## LuHI2 (P63/mmc), +0.8% uniaxial strain along [11-20]
PET-MAD-S 1.6+D3(BJ) (machine-learned potential) results
average volume per atom: 25 A^3/atom

## La2FeRhO6 (R-3)
SOGGA results
average volume per atom: 12 A^3/atom

## MgCu2GeSe4 (I-42m), uniaxial strain ∥ [001]: -1.5%
hybrid DFT (HSE06) results
average volume per atom: 23 A^3/atom

## MoFePt6 (P4/mmm)
DFT (r2SCAN) results
average volume per atom: 15 A^3/atom

## La4PtAg3 (P4/mmm)
DFT (r2SCAN) results
average volume per atom: 27 A^3/atom

## Fr2CsAu3Bi2 (R-3m)
DFT (r2SCAN) results
average volume per atom: 40 A^3/atom

## Rb2Th(AsO4)2 (P21/c)
r2SCAN+rVV10 results
average volume per atom: 16 A^3/atom
observed: volume = 15.96 Å³/atom (293 K, diffraction)

## AlWO4 (C2/m)
DFT (r2SCAN) results
average volume per atom: 10 A^3/atom
observed: volume = 9.78 Å³/atom (diffraction)

## SrAg2SnS4 (I222)
MS0 results
average volume per atom: 25 A^3/atom

## Sc5PdAl4 (P4/mmm)
DFT (r2SCAN) results
average volume per atom: 19 A^3/atom

## AsNS2F6 (C2/m), external pressure of 8 GPa
PET-OMat-S+D3(BJ) (machine-learned potential) results
average volume per atom: 13 A^3/atom

## Sr3CuTa2O9 (C2/m)
DFT (r2SCAN) results
average volume per atom: 13 A^3/atom

## MgZn3O4 (Pmn21)
DFT (r2SCAN) results
average volume per atom: 12 A^3/atom

## Sc6AlSn (P4/mmm)
r2SCAN+SOC results
average volume per atom: 22 A^3/atom

## In2GaPSb2 (P-4m2)
DFT (PBEsol) results
average volume per atom: 29 A^3/atom

## In3Ga2B2As7 (R3m)
GFN1-xTB (tight binding) results
average volume per atom: 22 A^3/atom

## BaAu10Bi (Pmmm)
DFT (r2SCAN) results
average volume per atom: 21 A^3/atom

## GaSb3SeTe5 (Pm)
HSE06+D3(BJ) results
average volume per atom: 28 A^3/atom

## CsUNbO6 (P21/c)
DFT (r2SCAN) results
average volume per atom: 19 A^3/atom
observed: volume = 18.50 Å³/atom (diffraction)

## BaTa3Zn5 (P-3m1)
DFT (r2SCAN) results
average volume per atom: 21 A^3/atom

## Lu3SiSe2 (P-3m1)
DFT (r2SCAN) results
average volume per atom: 23 A^3/atom

## Mg2CoZn3 (R-3m)
DFT (r2SCAN) results
average volume per atom: 15 A^3/atom

## Rb3Mn2Br7 (I4/mmm)
r2SCAN+U+rVV10 results
average volume per atom: 32 A^3/atom

## HfZrGeC (P-6m2)
DFT (r2SCAN) results
average volume per atom: 16 A^3/atom